DFT results

formula; space group; case; experimental value; theory; volume [Å³/atom]
Mg3Ni2In; Fd-3m, No. 227; -; -; r2SCAN; 17.0
Na4Ca2SnP4; Cc, No. 9; -; -; r²SCAN+rVV10; 24.3
Sc2SnSe4; Fd-3m; -; -; r²SCAN+rVV10; 27.2
Cd8Al; I4/mmm; -; -; mBEEF; 21.2
Gd2BiO2; I4/mmm, No. 139; -; -; BEEF-vdW; 21.6
InAl2N3; I-4m2, No. 119; biaxially strained by +1% in the (001) plane; -; MACE-MPA-0 (machine-learned potential); 12.2
C20H12N4S4; C2/c, No. 15; under an applied pressure of 3 GPa; C20H12N4S4 (C2/c) at ambient pressure: volume = 11.37 Å³/atom (293 K, diffraction); LDA; 9.0
Ba5In; C2/m, No. 12; -; -; r2SCAN; 57.1
ScZrCu2Ga2; P-6m2, No. 187; -; -; HSE06; 16.8
Ba2ZnAlF9; Pnma; -; -; r2SCAN; 13.9
Aurivillius-phase barium bismuth tantalate; I4/mmm, No. 139; -; volume = 14.09 Å³/atom (diffraction); PBEsol; 13.6
Mg2CdZnO4; P4mm, No. 99; biaxially strained by -1.5% in the (001) plane; -; PBEsol; 10.6
Ba2InGa3Ge4; P-4m2, No. 115; -; -; r2SCAN; 24.0
VWB2; Amm2, No. 38; under an applied pressure of 10 GPa; -; r²SCAN+rVV10; 9.3
Ga2Al2B3P7; Imm2; -; -; SevenNet-0 (machine-learned potential); 16.5
Mo3Ga2N2; P-6m2, No. 187; -; -; r2SCAN; 12.6